We ran r2SCAN+rVV10 on C5H6S4 in C2/c, monoclinic and found that its calculated smallest valence-to-conduction band separation at the same k-point is 2.37 eV.
We ran r2SCAN+rVV10 on Ag2TaSe4 in P-42m, tetragonal and found that its absorption cross section per unit volume of a small sphere in water from 400 to 700 nm is 3.9 μm²/μm³ and its absorption cross section per unit volume of a small sphere in water from 700 to 1350 nm is 5.4 μm²/μm³.
We ran DFT-r2SCAN on Sn7GeO16 in Immm, orthorhombic and found that its hole effective mass along the a axis is 1.4 m₀, its hole eff. mass (b direction) is 1.5 m₀ and its effective mass of holes in the c direction is 2.1 m₀.
When lanthanum incorporated on the barium sublattice in BaPdNiO4 in Imma, orthorhombic (1 out of 4) is calculated with PBEsol+SOC (remark: doubtful: the moment doesn't fit the electron count, so bands are partly filled on this k-mesh), the total spin magnetic moment of the cell is 8.54 μ_B, the highest spin moment of any atom is 1.445 μ_B and the maximum absolute m_orb over all atomic sites is 0.136 μ_B.
When Al3Ta on amorphous Al2O3 is calculated with r2SCAN with HSE06 band edges (remark: a learned potential made the glass; doubtful), the ΦBp is 4.687 eV.
We ran DFT-r2SCAN on LuZrF7 in P21 and found that its ΔE_hull is 18 meV atom⁻¹, its cohesive energy is 5.98 eV/atom and its calculated density is 4.92 g cm⁻³.
We ran r2SCAN+rVV10 with HSE06 band edges on body-centered cubic W(110) on top of BaAl2Te4(100) (remark: this method failed a lab check: a barrier's change between two metals on one substrate) and found that its ΦBn is 1.56 eV and its ΦBp is 0.450 eV.
We ran DFT-r2SCAN on Sc3Cu4Ge4 in Immm, orthorhombic and found that its formation energy is -0.6 eV/atom.
We ran r2SCAN+rVV10 on stannite CuZn2GaS4 and found that its calculated density is 4.31 g cm⁻³, its E_hull (compound itself excluded from the hull) is 3 meV atom⁻¹ and its cohesive energy is 3.68 eV/atom.
We ran r2SCAN+rVV10 on Rb3Ac2UTe6 in C2/m, monoclinic and found that its 4p-projected electron count per Rb site in the occupied bands is 6.0, its centre of gravity of the occupied Rb 4p states with respect to the top of the valence band is -12.03 eV, its 6d-projected electron count per Ac site in the occupied bands is 1.8, its 5f-projected electron count per Ac site in the occupied bands is 0.4, its centre of gravity of the occupied Ac 5f states with respect to the top of the valence band is -3.11 eV and its 6d-projected electron count per U site in the occupied bands is 1.9.
When Sr2Cu2S3 in C2/m is calculated with DFT-r2SCAN, the elastic stiffness constant C11 is 76.1 GPa, the elastic stiffness constant C12 is 34.0 GPa, the elastic stiffness constant C13 is 23.6 GPa, the elastic stiffness constant C22 is 137 GPa, the elastic stiffness constant C23 is 17.9 GPa and the elastic stiffness constant C33 is 75.7 GPa.
When Cu3NbTe2S2 in Cmm2, orthorhombic is calculated with DFT-r2SCAN, the hole effective mass along the a axis is 0.38 m₀, the effective mass of holes in the c direction is 0.71 m₀ and the hole eff. mass (b direction) is 0.79 m₀.
We ran r2SCAN with HSE06 band edges on the interface between V2Ga5 and SiGe(001) (remark: this method failed its lab check) and found that its ΦBn is 0.76 eV and its ΦBp is 0.27 eV.
When PbPtO2 in Imma, orthorhombic is calculated with DFT-r2SCAN, the compression modulus is 104 GPa.
We ran PET-OMat-S (machine-learned potential) on AgMg2GaTe4 in I-42m, tetragonal and found that its Hill-averaged shear modulus GH is 14.49 GPa, its Hill Young's modulus EH is 38.39 GPa, its single-crystal elastic constant C11 is 49.02 GPa, its single-crystal elastic constant C12 is 30.88 GPa, its single-crystal elastic constant C13 is 30.32 GPa and its single-crystal elastic constant C33 is 47.72 GPa.
When vanadyl molybdate in P4/n, tetragonal is calculated with r2SCAN+U+rVV10, the average linear thermal expansion coefficient at room temperature is 20.0 ×10⁻⁶ K⁻¹, the thermodynamic Gruneisen parameter (300 K) is 0.81, the thermal pressure coefficient at room temperature is 1.9 MPa/K, the relative volume increase due to zero-point motion is 0.86 % of volume, the V(300 K) is 12.92 Å³/atom and the density at room temperature is 4.16 g cm⁻³. Experiment gives it a volume of 13.30 Å³/atom (diffraction).
We ran DFT-r2SCAN on MgRu2Ga2 in P4/mbm, tetragonal and found that its ⟨q_Bader⟩(Mg) is 1.55 e, its ⟨q_Bader⟩(Ru) is -0.99 e and its ⟨q_Bader⟩(Ga) is 0.22 e.
We ran DFT-r2SCAN on YIn(BO3)2 in R-3, rhombohedral (T/K = 600) and found that its ω at 50% κph accumulation is 80 cm^-1 and its ω at 90% κph accumulation is 193 cm^-1.
When HoCoSi2 in Cmcm, orthorhombic is calculated with DFT-r2SCAN, the ωp,min over all directions is 2.74 eV, the maximum plasma frequency over all directions is 5.85 eV, the ħω_p,a is 5.04 eV, the plasma frequency along the b axis is 2.74 eV, the plasma frequency along the c axis is 5.85 eV and the r.m.s. velocity on the Fermi surface is 5.62 10⁵ m/s.
When ScMgRu in Cmcm, orthorhombic is calculated with DFT-r2SCAN, the interband part of Im ε(ω) at a photon energy of 0.5 eV is 57, the interband part of Im ε(ω) at a photon energy of 0.75 eV is 37, the interband part of Im ε(ω) at a photon energy of 1 eV is 23, the interband part of Im ε(ω) at a photon energy of 1.25 eV is 17, the interband part of Im ε(ω) at a photon energy of 1.5 eV is 22 and the interband part of Im ε(ω) at a photon energy of 2 eV is 17.
When BaMo2TeO9 in P21, monoclinic is calculated with DFT-r2SCAN, the vibrational free energy at 50 K is 68 meV atom⁻¹, the vibrational free energy at 100 K is 65 meV atom⁻¹, the vibrational free energy at 200 K is 53 meV atom⁻¹, the vibrational free energy at 298 K is 34 meV atom⁻¹, the vibrational free energy at 600 K is -62 meV atom⁻¹ and the vibrational free energy at 1000 K is -243 meV atom⁻¹.
We ran DFT-PBEsol on Bi2InTe4Cl in C2/m, monoclinic and found that its calculated density is 7.018 g cm⁻³, its nearest-neighbor distance averaged over all atoms is 2.958 angstrom, its lattice parameter a is 14.04 angstrom, its b-axis length is 4.280 angstrom, its lattice constant c is 10.08 angstrom and its cell angle beta (conventional cell) is 122.6 deg.
When Zr3Ti3NiSb2 in P-62m is calculated with DFT-r2SCAN, the log-log slope of magnetic moment versus volume is 5.61 and the modulus of hydrostatic compression is 117 GPa.
When zirconium diselenide in R-3m, rhombohedral is calculated with r2SCAN+rVV10, the percent expansion of the a axis for 1% volume expansion is 0.14 and the Δc/c (%) per 1% ΔV/V is 0.72.